Q: What does HSE06 give for monoclinic LuTaO₄ (space group No. 13) (uniaxial [010] strain of +1.6%)?
A: The lattice parameter along the a axis is 4.992 Å, the cell parameter along the b axis is 5.768 Å, the c lattice constant is 5.218 Å, the calculated density is 9.298 g/cm3, the average nearest-neighbor distance is 1.968 Å and the smallest first-neighbour distance of lutetium is 2.197 Å.
In experiments on LuTaO4 (M'-type fergusonite, P2/a, P2/c), a = 5.237, b = 5.424, c = 5.058 Å (ceramic, P2/a setting, powder XRD, on the paper's own axes). In experiments on unstrained LuTaO4 (phase not stated), the density is 9.75 g/cm³.

Q: What does r2SCAN give for Y2CuGa (space group Fm-3m)?
A: The lattice parameter along the a axis is 7.060 Å, the calculated density is 5.873 g/cm3 and the average nearest-neighbor distance is 3.057 Å.

Task: estimate the r2SCAN result for ScIn4N5 (space group Cm).
Answer: lattice parameter along the a axis 11.66 Å, cell parameter along the b axis 3.523 Å and c lattice constant 8.605 Å

Task: estimate the r2SCAN result for fluorite-type AuAl₂ (-1% biaxial strain parallel to (111)).
Answer: lattice parameter along the a axis 5.990 Å, calculated density 7.757 g/cm3, average nearest-neighbor distance 2.590 Å, smallest first-neighbour distance of aluminum 2.590 Å, largest Al–ligand distance in the first coordination shell 2.605 Å and ε_⊥ (normal to the (111) plane) 0.967 %
In the lab, unstrained AuAl2 (Fm-3m) shows a = 5.988 Å (4.2 K). In the lab, unstrained AuAl2 (fcc, Fm-3m) shows a density of 7.71 g/cm³ (X-ray density from lattice constant).

Task: estimate the r2SCAN result for trigonal SnGe₂SeTe₂ (space group No. 164) (+1% biaxial strain parallel to (11-20)).
Answer: lattice parameter along the a axis 4.252 Å, c lattice constant 10.50 Å, calculated density 6.090 g/cm3, average nearest-neighbor distance 2.956 Å, smallest first-neighbour distance of tellurium 2.992 Å and largest Te–ligand distance in the first coordination shell 3.168 Å

Task: estimate the r2SCAN result for Yb3Ag2HgGe3 (space group Amm2).
Answer: lattice parameter along the a axis 4.270 Å, cell parameter along the b axis 12.34 Å, c lattice constant 7.206 Å, calculated density 10.09 g/cm3 and average nearest-neighbor distance 2.814 Å

Q: What does r2SCAN give for Cr4NiGaC2 (space group P-6m2)?
A: The lattice parameter along the a axis is 2.825 Å, the c lattice constant is 12.24 Å, the calculated density is 7.076 g/cm3, the average nearest-neighbor distance is 2.103 Å, the smallest first-neighbour distance of nickel is 2.530 Å and the largest Ni–ligand distance in the first coordination shell is 2.825 Å.

Q: What does r2SCAN give for S substituting for O in Zr9Mo4O3 (space group P63/mmc) (1 in 6)?
A: The lattice parameter along the a axis is 8.735 Å, the c lattice constant is 8.571 Å, the average of the 6 shortest interatomic distances from the doping site is 2.459 Å and the relative change in volume per atom is 2.750 %.

Task: estimate the r2SCAN result for monoclinic SnGe₂Se₆ (space group No. 15).
Answer: lattice parameter along the a axis 13.58 Å, cell parameter along the b axis 13.66 Å, c lattice constant 6.272 Å, calculated density 4.658 g/cm3, average nearest-neighbor distance 2.384 Å and angle β between the conventional lattice vectors a and c 115.3 deg

Task: estimate the r2SCAN result for substitutional Ni on the Pt site (4-fold site) in tetragonal Sr₂Pt₃AgSn₄ (space group No. 115) (1-in-12 replacement).
Answer: lattice parameter along the a axis 4.675 Å, c lattice constant 10.73 Å, average of the 4 shortest interatomic distances from the doping site 2.627 Å and relative change in volume per atom -0.558 %

Task: estimate the r2SCAN result for trigonal ordered Sn₀.₃₇₅Ge₀.₂₅Si₀.₃₇₅ (space group No. 156).
Answer: lattice parameter along the a axis 4.147 Å and c lattice constant 13.94 Å

Q: What does r2SCAN give for CaIrO3-type Fe₂O₃?
A: The lattice parameter along the a axis is 2.834 Å, the cell parameter along the b axis is 9.401 Å, the c lattice constant is 7.204 Å, the calculated density is 5.527 g/cm3 and the average nearest-neighbor distance is 2.006 Å.
Experiment gives Fe2O3 (hematite, R-3c) a density of 5.27 g/cm³ (X-ray).

Task: estimate the revPBE+D3 result for scheelite-type BaWO4 (space group I41/a).
Answer: lattice parameter along the a axis 5.662 Å and c lattice constant 12.792 Å
Experiment gives it a = 5.612, c = 12.706 Å (scheelite).

Task: estimate the rVV10 result for monoclinic HfS₃ (space group No. 11).
Answer: lattice parameter along the a axis 5.150 Å, cell parameter along the b axis 3.640 Å, c lattice constant 9.037 Å and angle β between the conventional lattice vectors a and c 96.99 deg
Experimentally, it has a = 5.114, b = 3.608, c = 8.974 Å (monoclinic ZrSe3-type, powder XRD, on the paper's own axes).

Q: What does r2SCAN give for substitutional In on the Zn site (4-fold site) in tetragonal ordered BaMg₀.₅Zn₁.₅Si₂ (space group No. 115) (1-in-12 replacement)?
A: The lattice parameter along the a axis is 4.469 Å, the c lattice constant is 10.82 Å, the average of the 4 shortest interatomic distances from the doping site is 2.763 Å and the relative change in volume per atom is 1.153 %.

Q: What does r2SCAN give for orthorhombic ordered Hf₀.₇₅Ti₀.₂₅TaSi (space group No. 38) (-1% biaxial strain parallel to (001))?
A: The lattice parameter along the a axis is 5.067 Å, the cell parameter along the b axis is 8.765 Å, the c lattice constant is 8.932 Å, the calculated density is 11.88 g/cm3, the average nearest-neighbor distance is 2.604 Å and the smallest first-neighbour distance of tantalum is 2.623 Å.